DFT results

## Pr4NS3Cl3 (P6_3mc)
DFT (r2SCAN) results
mean on site force constant (Pr): 144 N/m
mean on site force constant (N): 195 N/m
mean on site force constant (S): 94 N/m
mean on site force constant (Cl): 56 N/m

## Ba3InAl2O8 (C2/m)
DFT (r2SCAN) results
theoretical least direct gap: 1.30 eV

## rhombohedral Ga7Te10 (01-12)/tetragonal CsAuCl3 (112)
r2SCAN+rVV10 with HSE06 band edges results
valence offset (film less substrate): -0.00277 eV
conduction offset (film less substrate): 0.645 eV

## film of C49 ZrSi2 (010) on cubic Rb2PbCl6 (100)
r2SCAN+rVV10 results
shortest distance across: 2.42 Å

## Cs3O4F (I4/mmm), in the Rb3O4F lattice
DFT (r2SCAN) results
mean distance to the nearest neighbour: 2.054 Å
mean distance from the Cs site to its first shell of neighbours: 2.934 Å

## Ag5PSe4Br2 (Amm2)
r2SCAN+rVV10 results
volume: 24.0 Å³ per atom

## Ti3Fe2Sn3 (P-62m)
DFT (r2SCAN) results
field gradient Vzz (Ti): 4.21 ×10²¹ V/m²
field gradient's asymmetry (Ti): 0.14
quadrupole coupling size (Ti): 25.1 MHz
highest NQR line (Ti): 5.38 MHz
field gradient Vzz (Fe): -1.40 ×10²¹ V/m²
field gradient's asymmetry (Fe): 0.00

## Ga3NPAs (Imm2), (100)-oriented surface, film thickness 3.7 Å
DFT (PBEsol) results
surface electron affinity: 4.27 eV

## Sb3SCl7 (Cm)
r2SCAN+rVV10 results
energy above hull: 60 meV/atom
cohesive energy: 2.80 eV/atom
density: 3.22 g/cm³
formation energy with spin-orbit coupling: -0.917 eV/atom

## TaS2H (R3m)
DFT (LDA) results
electron effective mass: 0.59 electron masses

## ordered MgTe0.5Se0.5 (R3m)
r2SCAN+rVV10 results
shear modulus: 15 GPa
Young's modulus: 40 GPa

## Y8BTe4Se3 (R-3m)
r2SCAN+rVV10 results
reflectance (450 nm): 24 %
reflectance (550 nm): 24 %
reflectance (633 nm): 35 %
reflectance (650 nm): 38 %

## Nb2PtGa (Pmmm)
DFT (r2SCAN) results
electrons per atom (filled shells, Ga 4p): 2.3
band centre from the Fermi level (filled shells, Ga 4p): -3.49 eV

## Rb3CePu2Se6 (C2/m)
r2SCAN+rVV10 results
electron effective mass: 18.00 electron masses

## C16H10Br2O3 (P-1)
hybrid DFT (HSE06) results
theoretical band gap: 3.40 eV

## Sc3MgCu8 (P3m1)
DFT (r2SCAN) results
states at the Fermi level per eV per atom of its element (Sc 3d): 1.01
states at the Fermi level per eV per atom of its element (Cu 3d): 0.13

## orthorhombic silicon diphosphide (Pbam)
r2SCAN + SOC results
undoped Seebeck coefficient (900 K): -504 μV/K

## Sr2RuIrSi2 (P-4m2)
DFT (r2SCAN) results
states at the Fermi level per eV per atom of its element (Sr 4d): 0.52
states at the Fermi level per eV per atom of its element (Ru 4d): 0.40
states at the Fermi level per eV per atom of its element (Ir 5d): 0.19
states at the Fermi level per eV per atom of its element (Si 3p): 0.22

## Au (111) coating on C-terminated WC (0001) (tungsten carbide structure)
r2SCAN+rVV10 results
work of separation: 2.36 J/m²
work of adhesion (at most twice the metal's surface energy): 2.36 J/m²
contact angle: 22 degrees
spacing: 2.08 Å

## ordered BaSe0.25Te0.75 (Cmmm), biaxial ε_∥ = -1.6%, (001) plane
DFT (r2SCAN) results
lowest optical phonon at the zone centre (negative if imaginary): 41.99 cm⁻¹
mean electronic relative permittivity: 5.265
long-wavelength refractive index (mean over directions): 2.295

## MgNi5B2 (Immm)
DFT (r2SCAN) results
nearest neighbours (Ni–B): 1.98 Å
nearest neighbours (Mg–Ni): 2.72 Å

## PbMgZnF6 (P-31c)
DFT (r2SCAN) results
distance to the next valence band: 0.48 eV

## Al2SiTe (I-42d), Si vacancy (V_Si)
DD-RSH-CAM results
remark: further charges may be stable
transition level above valence band (+2/0): 0.35 eV
transition level below conduction band (+2/0): 1.30 eV
transition level above valence band (0/-2): 1.24 eV
transition level below conduction band (0/-2): 0.41 eV

## potassium metaphosphate (P2_1/c), S on the O site (S_O), 4e site (0.27, 0.55, 0.03)
hybrid DFT (HSE06) results
transition level above valence band (+2/0): 1.46 eV
transition level below conduction band (+2/0): 5.58 eV

## antigorite m = 17 (Mg48Si34O85(OH)62)
hybrid DFT (HSE06) results
lattice constant a: 7.353 Å
lattice constant b: 9.246 Å
lattice constant c: 43.467 Å
cell angle β: 91.29 degrees

## Li7Pb2 (P-3m1)
DFT (r2SCAN) results
volume: 18.5 Å³ per atom
expt.: volume = 18.66 Å³/atom (diffraction)

## LaMgReO6 (P312)
DFT (r2SCAN) results
mean Bader basin volume (La): 19.2 Å³
mean Bader basin volume (Mg): 4.5 Å³
mean Bader basin volume (Re): 8.5 Å³
mean Bader basin volume (O): 14.6 Å³

## PdAgZn3 (P21/m)
DFT (r2SCAN) results
field gradient Vzz (Pd): -1.79 ×10²¹ V/m²
field gradient's asymmetry (Pd): 0.27
quadrupole coupling size (Pd): 28.5 MHz
highest NQR line (Pd): 8.43 MHz
field gradient Vzz (Ag): -2.32 ×10²¹ V/m²
field gradient's asymmetry (Ag): 0.49

## Pt3Sn (111) coating on GeO2 (100) (rutile structure)
r2SCAN+rVV10 with HSE06 band edges results
electron barrier: -0.15 eV

## Li2PdSb (F-43m)
DFT (r2SCAN) results
unscreened plasma energy of free electrons: 6.01 eV
lowest plasmon: 2.13 eV
width of clear window above plasmon: 0.56 eV
plasmonic quality −ε1/ε2 at 633 nm: 2.1
sunlight absorbed by an opaque piece: 36 %
daylight through a 10 nm film: 88 %

## KRbSiF2Cl4 (Cm)
vdW-DF3-opt1 results
remark: doubtful
hole mass (harmonic mean over directions): 1.325 m_e

## filled skutterudite EuRu4Sb12
hybrid DFT (HSE06) results
spin moment of Eu: 6.97 μB